DFT results

crystal; symmetry; case; functional; remark; result; lab value
cubic perovskite VKF3; -; -; DFT-PBEsol; not the ground state; lowest optical phonon frequency at Γ (imaginary shown as negative) 100.6 cm-1; -
Sn2CuAg; P-3m1, #164; -; DFT-r2SCAN; -; lowest optical phonon frequency at Γ (imaginary shown as negative) 89.36 cm-1; -
Zn2CaP2; P-3m1, #164; at 10 GPa; DFT-PBEsol; -; "lowest optical phonon frequency at Γ (imaginary shown as negative) 101.8 cm-1; isotropic average of the lattice thermal conductivity tensor at room temperature 11.53 W/(m·K); phonon thermal conductivity perpendicular to the c-axis at room temperature 12.96 W/(m·K); lattice contribution to the c-axis thermal conductivity at room temperature 8.656 W/(m·K); orientation-averaged phonon thermal conductivity at room temperature for isotopically pure material 12.02 W/(m·K)"; Zn2CaP2 (P-3m1) at ambient pressure: thermal conductivity 3.3 W/(m K) (295 K, experimental lattice thermal conductivity)
B2 ZnAu; -; -3.6% biaxial strain in the (001) plane, other dimensions held; SevenNet-0 (machine-learned potential); -; lowest optical phonon frequency at Γ (imaginary shown as negative) 129.3 cm-1; -
NiSi2; Fm-3m, #225; at 6 GPa; DFT-r2SCAN; -; "lowest optical phonon frequency at Γ (imaginary shown as negative) 340.3 cm-1; electron-phonon interaction constant lambda 0.252; electron MFP at room temperature 15.32 nm"; -
Mo2WTa; Cmm2, #35; -; DFT-PBEsol; -; "lowest optical phonon frequency at Γ (imaginary shown as negative) 101.8 cm-1; electron-phonon interaction constant lambda 0.237; electron MFP at room temperature 19.38 nm"; -
Hf2N2S; P-3m1; at 3 GPa; DFT-PBEsol; -; "lowest optical phonon frequency at Γ (imaginary shown as negative) 122.2 cm-1; lattice contribution to the c-axis thermal conductivity at room temperature 10.12 W/(m·K)"; -
GaCuS2; R-3m, #166; -; MACE-MPA-0 (machine-learned potential); -; lowest optical phonon frequency at Γ (imaginary shown as negative) 74.31 cm-1; -
W2TaMo; P4/mmm, #123; -; DFT-PBEsol; -; "lowest optical phonon frequency at Γ (imaginary shown as negative) 149.8 cm-1; ρab (phonon-limited, 300 K) 3.935 μΩ·cm; c-axis resistivity due to electron-phonon scattering at room temperature 4.009 μΩ·cm; electron-phonon interaction constant lambda 0.180; electron MFP at room temperature 26.77 nm"; -
HgNa2O2; I4/mmm, #139; at 2.5 GPa; DFT-PBEsol; -; "lowest optical phonon frequency at Γ (imaginary shown as negative) 102.1 cm-1; isotropic average of the lattice thermal conductivity tensor at room temperature 7.440 W/(m·K); phonon thermal conductivity perpendicular to the c-axis at room temperature 6.622 W/(m·K); lattice contribution to the c-axis thermal conductivity at room temperature 9.078 W/(m·K); orientation-averaged phonon thermal conductivity at room temperature for isotopically pure material 7.495 W/(m·K)"; -
Al2GaN3; Immm; -; DFT-r2SCAN; -; lowest optical phonon frequency at Γ (imaginary shown as negative) 204.2 cm-1; -
Rh2O3(II)-type In2O3; -; -; DFT-r2SCAN; -; "lowest optical phonon frequency at Γ (imaginary shown as negative) 95.95 cm-1; mean clamped-ion dielectric constant 4.679; direction-averaged n(0) 2.163"; In2O3 (Ia-3): electronic permittivity 4.5, refractive index 1.9985 (minimum-deviation prism)
antifluorite Mg2Si; -; -2.25% biaxial strain in the (001) plane; PBEsol+D3(BJ); -; lowest optical phonon frequency at Γ (imaginary shown as negative) 284.5 cm-1; -
AuCu3-type Ga3Sc; -; -; DFT-PBEsol; -; "lowest optical phonon frequency at Γ (imaginary shown as negative) 132.5 cm-1; electron MFP at room temperature 8.304 nm"; -
VTiC; R3m, #160; -; MACE-MPA-0 (machine-learned potential); -; lowest optical phonon frequency at Γ (imaginary shown as negative) 204.7 cm-1; -
AlTa2Ti; P4/mmm, #123; -; PET-OMAD-S (machine-learned potential); -; lowest optical phonon frequency at Γ (imaginary shown as negative) 110.9 cm-1; -